Calculated properties

tetragonal V3O6(AsO4) in P-4m2, tetragonal by r2SCAN and r2SCAN+rVV10 => ordinary refractive index 2.392, refractive index for polarisation parallel to the c-axis 1.821
monoclinic (OF2)(PF5) in Pm, monoclinic by PBE0 => volume per atom 20.2 A^3/atom
rhombohedral COSe in R3m, rhombohedral by MACE-MPA-0+D3(BJ) (machine-learned potential) => elastic tensor component C11 10.46 GPa, elastic tensor component C12 8.22 GPa, elastic tensor component C13 5.16 GPa, elastic tensor component C33 21.48 GPa, elastic tensor component C44 1.61 GPa
orthorhombic Rb2Se3 (rubidium selenide) in Cmc21, orthorhombic by r2SCAN+rVV10 => avg. on-site spring constant k of Rb 32 N/m, avg. on-site spring constant k of Se 90 N/m
orthorhombic InCu3O2 (indium copper oxide) in Cmce, orthorhombic, (1 1 0) facet, slab thickness = 6.9 Å by HSEsol => calculated lowest direct bandgap 1.043 eV
hexagonal Sn6SiO8 in P63mc, hexagonal by DFT (r2SCAN) => volume per atom 18.3 A^3/atom; vs experiment: volume = 18.77 Å³/atom (diffraction)
Zn2GeO4 in P4122, (001) surface by DFT (r2SCAN) (remark: may be polar) => E_surf 1.65 J/m^2
tetragonal AgCd2AlTe4 (silver cadmium aluminum telluride) in I-42m, tetragonal, tellurium vacancy defect (Vac_Te) by r2SCAN+rVV10 with HSE06 band edges => (0/2+) level relative to the valence band maximum 0.53 eV, (0/2+) level's depth below the conduction band minimum 1.29 eV, (2-/0) level relative to the valence band maximum 1.38 eV, (2-/0) level's depth below the conduction band minimum 0.44 eV
Li5HgCd4 in P4/mmm by DFT (r2SCAN) => average QTAIM charge of Li 0.85 e, average QTAIM charge of Hg -1.00 e, average QTAIM charge of Cd -0.81 e
monoclinic AgCdInS3 (silver cadmium indium sulfide) in Cm, monoclinic by DFT (PBEsol) => volume per atom 24.2 A^3/atom
tetragonal Hg2CdTe3 (mercury cadmium telluride) in I4/mmm, tetragonal by DFT (r2SCAN) => volume per atom 28.3 A^3/atom
rhombohedral Cu2SnCl6 (copper tin chloride) in R3, rhombohedral by r2SCAN+rVV10 => valence-band separation E_v1 − E_v2 0.00 eV
cubic NaEuCoH6 (sodium europium cobalt hydride) in F-43m, cubic by DFT (r2SCAN) => H 1s electron count per atom (filled states) 1.2, occupied H 1s band centre relative to E_F -4.91 eV
Ti3NbMn in C2/m by DFT (r2SCAN) => magnetic moment 0.00 μB/atom
hP12-WB2 in P63/mmc, hexagonal by DFT (r2SCAN) => enthalpy of formation -0.33 eV per atom
triclinic La4CuMn3O12 (lanthanum copper manganese oxide) in P-1, triclinic by r2SCAN+U => enthalpy of formation -2.86 eV per atom
trigonal GeTa2SbS4 in P-3m1, trigonal by vdW-DF3-opt2 => enthalpy of formation -0.82 eV per atom
orthorhombic Ca5Al2Sb6 (calcium aluminum antimonide) in Pbam, orthorhombic, 300 K by r2SCAN+rVV10 => lattice thermal conductivity 1.9 W m⁻¹ K⁻¹, isotopically pure lattice thermal conductivity 2.0 W m⁻¹ K⁻¹, κ_lat (grain size 100 nm) 1.4 W m⁻¹ K⁻¹, lattice thermal diffusivity (D_lat) 1.4 mm²/s, C_V per unit volume 1.36 MJ/(m³ K), anharmonic linewidth/frequency (heat-capacity-weighted, %) 1.6; vs experiment: thermal conductivity = 1.5 W/(m K) (polycrystal, 305 K, less the electrons' part)
monoclinic intermetallic Cu3Ag in C2/m, monoclinic by DFT (r2SCAN) => ρ × λ (worst axis) 8.45 ×10⁻¹⁶ Ω m²
Sr3CaZn2 in P4/mmm by DFT (r2SCAN) => enthalpy of formation -0.12 eV per atom
cubic V6AlSb (vanadium aluminum antimonide) in Pm-3, cubic by DFT (r2SCAN) => density of states within about 0.2 eV of the Fermi energy 1.542 states/eV per atom
ZnO (zinc oxide), bromine interstitial migration, wurtzite, -1 charge state by RPA+ on r2SCAN's orbitals (remark: this method missed its lab check) => migration energy for three-dimensional diffusion 0.85 eV
MgAl(HPO4)(PO4)·2H2O in P21 by DFT (r2SCAN) => effective electron mass at 5° to the [101] direction 0.53 m0, m_e* perpendicular to that axis 0.51 m0
tetragonal CuAl3P2Se2 in P-4m2, tetragonal, phosphorus-on-selenium antisite defect (P_Se), at the defect's most favorable μ limit by r2SCAN with HSE06 band edges => energy of formation for net charge 0 with the electron chemical potential at the VBM 1.10 eV, energy of formation for net charge -1 with the electron chemical potential at the VBM 1.53 eV